Calculated properties

r²SCAN+rVV10 predicts that hexagonal ZnS (10-10) with a fcc Cu (100) overlayer, fit 3 has a shortest interfacial contact distance of 2.26 angstrom and an interface dipole (ID) of -0.382 eV. r2SCAN gives intermetallic TiV₂Ru₃ (P4/mmm) a cohesive energy of 5.95 eV per atom. r²SCAN+U predicts that the magnesium vanadium oxide Mg₈V₅O₁₆ (C2/m) has a calculated density of 3.96 g/cm³ and a ΔE vs. competing phases of 78 meV/atom. r2SCAN predicts that intermetallic Ta₃Nb₆Pt (P2₁/m) has an avg. Bader vol. (Ta) of 18.4 Å3, an avg. Bader vol. (Nb) of 16.5 Å3 and an avg. Bader vol. (Pt) of 22.5 Å3. r2SCAN gives Sc4NiCu2Ga (R-3m) a 3d-projected local density of states at the Fermi level per eV per scandium atom of 0.82, a 3d-projected local density of states at the Fermi level per eV per nickel atom of 0.36, a 3d-projected local density of states at the Fermi level per eV per copper atom of 0.13, a 4s-projected local density of states at the Fermi level per eV per gallium atom of 0.018 and a 4p-projected local density of states at the Fermi level per eV per gallium atom of 0.43. r²SCAN+U gives GaVF4 (C2/c) an avg. Bader vol. (Ga) of 21.3 Å3, an avg. Bader vol. (V) of 7.8 Å3 and an avg. Bader vol. (F) of 13.4 Å3. r²SCAN+D3(BJ)-ATM predicts that the strontium gallium oxide SrGa₄O₇ (C2/c) has a minimum optical phonon frequency ω_min at the Γ point (imaginary modes negative) of 73.35 cm^-1, an average electronic part of the relative permittivity of 3.112 and a directionally averaged long-wavelength refractive index of 1.764. As measured, FePb2TaO6 (alloy, R3m) has an ordered moment of 3.08 μB (for Fe, 10 K, neutron powder diffraction). HSE06 predicts that the iron lead tantalum oxide FePb₂TaO₆ (I4/m) (remark: not the ground state) has a largest atomic spin magnetic moment of 4.241 Bohr magnetons. r2SCAN gives CaMg2Al9 (R-3m) a second-order elastic constant C11 of 103 GPa, a second-order elastic constant C12 of 52.3 GPa, a second-order elastic constant C13 of 43.4 GPa, a second-order elastic constant C33 of 127 GPa, a second-order elastic constant C44 of 26.3 GPa and a second-order elastic constant C14 of 0.5 GPa. r2SCAN predicts that chromium aluminium carbide MAX phase (P6₃/mmc) has a Cr-projected mean phonon frequency of 275 cm^-1, an Al-projected mean phonon frequency of 280 cm^-1 and a C-projected mean phonon frequency of 609 cm^-1. r²SCAN+rVV10 gives the 121Sb Mössbauer spectrum of BiSb2Se4 (Cmcm) an isomer shift (IS) at the Sb site relative to InSb of -6.64 mm/s, an e²qQ for Sb of -2.97 mm/s, an electric field gradient Vzz at Sb of 6.78 ×10²¹ V/m² and an asymmetry parameter η of the Sb EFG tensor of 0.59. r²SCAN+rVV10 with HSE06 band edges predicts that a bilayer with HfSe₂ on top of PtTeSe has a conduction-band edge of HfSe₂ above that of PtTeSe of -0.222 eV. r2SCAN predicts that magnesium tin nitride (I-42d) has a bulk elastic modulus of 134 GPa. SevenNet-l3i5 (machine-learned potential) gives Hf2MnPt9 (P4/mmm) a formation energy per atom of -0.85 eV per atom. r2SCAN gives intermetallic Sr₃Ni₄Al₂ (C2/m) a 4d-projected local density of states at the Fermi level per eV per strontium atom of 0.38, a 3d-projected local density of states at the Fermi level per eV per nickel atom of 0.48 and a 3p-projected local density of states at the Fermi level per eV per aluminum atom of 0.63. r²SCAN+rVV10 gives C₁₂H₁₀Ho₂O₁₆ (P-1) a modulus of elasticity in shear of 23.6 GPa, an elastic modulus of 61.2 GPa, a Poisson ratio of 0.30, a calculated density of 3.16 g/cm³, a B of 36.5 GPa and a universal anisotropy index A^U of 4.6. r2SCAN gives a neutral vacancy on the gallium sublattice (V_Ga) in intermetallic AuZnGa (F-43m) (Ga-rich regime) a ΔEf of 1.28 eV. r2SCAN predicts that BaCrVOS₂ (Imma) has a volume of 18.2 Å³/atom. r²SCAN+rVV10 gives the niobium vanadium selenide Nb₃VSe₈ (R-3m) a single-layer thickness (outermost atoms, center to center) of 3.30 angstrom, a strain ε of the layer when freed from the bulk of 0.0 %, a bulk layer spacing d of 6.41 angstrom and a shortest interatomic distance between layers of 3.72 angstrom. r²SCAN+U and HSE06 gives MgNiO2 (I41/amd) a wavenumber of the most intense infrared band of 408 cm^-1, an absolute infrared intensity of the most intense band of 1518 km/mol, an IR intensity summed over all modes of 2286 km/mol and a highest polar LO phonon frequency of 666 cm^-1. HSE06 predicts that intermetallic Pt₂Ag₃Au₃ (Fmmm) has a volume of 16.8 Å³/atom. r²SCAN+rVV10 shifted to the HSE06 gap predicts that Mg₄NCl₅ (C2/m) has a refractive index n (λ → ∞) of 1.83, an ion-clamped dielectric constant of 3.36, a refractive index n (λ = 589 nm) of 1.86, a birefringence Δn at long wavelengths of 0.017, a double refraction for 589 nm light of 0.019 and an Abbe no. of 40. r²SCAN with HSE06 band edges predicts that a native sulfur interstitial (Sᵢ) in Zn₃TeS₂ (Cc) (remark: further charges may be stable) has a (0/2+) transition level above the valence band of 0.28 eV, a (0/2+) transition level below the conduction band of 2.30 eV, a (2-/0) transition level above the valence band of 2.09 eV and a (2-/0) transition level below the conduction band of 0.48 eV. r2SCAN predicts that the calcium palladium indium germanide Ca₂Pd₃InGe₄ (P-4m2) has a closest Pd–Ge contact distance of 2.44 angstrom, a closest In–Ge contact distance of 2.69 angstrom and a closest Ca–Ge contact distance of 3.21 angstrom. r²SCAN+rVV10 gives the (0001) surface plane of intermetallic BaCdInBi₂ (R-3m) a surface energy of 0.51 J m-2. PBEsol+DMFT predicts that ordered W₀.₅Mo₀.₅VSe₄ (Cm) (under biaxial strain of -2.4% in the (100) plane) has a largest screened d-shell local moment in the paramagnetic phase of 0.323 Bohr magnetons and an instantaneous d-shell moment (maximum over sites) of 1.812 Bohr magnetons. r²SCAN with HSE06 band edges predicts that a ruthenium atom occupying a silicon lattice site (Ru_Si) in sinoite (disilicon dinitride oxide) has a (+/2+) double donor level above the valence band of 0.22 eV, a (+/2+) double donor level below the conduction band of 6.38 eV, a (0/+) donor level above the valence band of 1.76 eV, a (0/+) donor level below the conduction band of 4.84 eV, a (-/0) acceptor level above the valence band of 3.75 eV and a (-/0) acceptor level below the conduction band of 2.85 eV. r²SCAN+rVV10 with HSE06 band edges gives cubic Si (111) with an orthorhombic Ca₃GeO (110) overlayer, fit 3 a valence-band edge of Ca₃GeO above that of Si of 0.594 eV and a conduction-band edge of Ca₃GeO above that of Si of 0.0878 eV. HSE06 gives gadolinium disilicate (C2/m) a minimum optical phonon frequency ω_min at the Γ point (imaginary modes negative) of 78.10 cm^-1. PBEsol predicts that MnCu₃Te₂Se₂ (Cmm2) has a calculated density of 6.165 g/cm³, a ⟨dNN⟩ of 2.395 angstrom, a cell length a of 7.823 angstrom, a lattice parameter b of 8.107 angstrom, a lattice parameter c of 5.594 angstrom and an avg. NN distance at the Cu site (6 neighbors) of 2.566 angstrom. r²SCAN + SOC gives holes in Sr2Bi (I4/mmm) (remark: The undoped crystal's own electrons and holes change the coefficient by 10 μV/K or more up to 10²⁰ per cm³ at 300 K, up to 10²¹ at 600 K and up to 10²¹ at 900 K, and the second set's often at heavier doping and lower temperature too. Those values, of which some even have their sign reversed, hang on the overlap, and on giving electrons and holes the same relaxation time. r2SCAN can close a real gap. HSE06 gives these bands no gap) a maximum PF/τ at 600 K of 1.7 ×10¹⁰ W/(m K² s) and a maximum PF/τ at 900 K of 0.83 ×10¹⁰ W/(m K² s). r²SCAN+U gives the magnesium scandium vanadium oxide MgScVO₄ (C2/m) a linear pressure coefficient of Eg of -5.2 meV/GPa, a calculated change in band gap per unit volumetric strain of 0.86 eV, a logarithmic volume derivative of the magnetic moment of 0.12 and a B of 165 GPa.